rhombohedral AgBiSe$_2$ | DFT (LDA) (remark: doubtful: the gap is so narrow that the bands may be crossed or inverted) | theoretical band gap: 0.09 eV [experiment: AgBiSe2 (P-3m1): band gap 0.6 eV (at an unstated temperature)]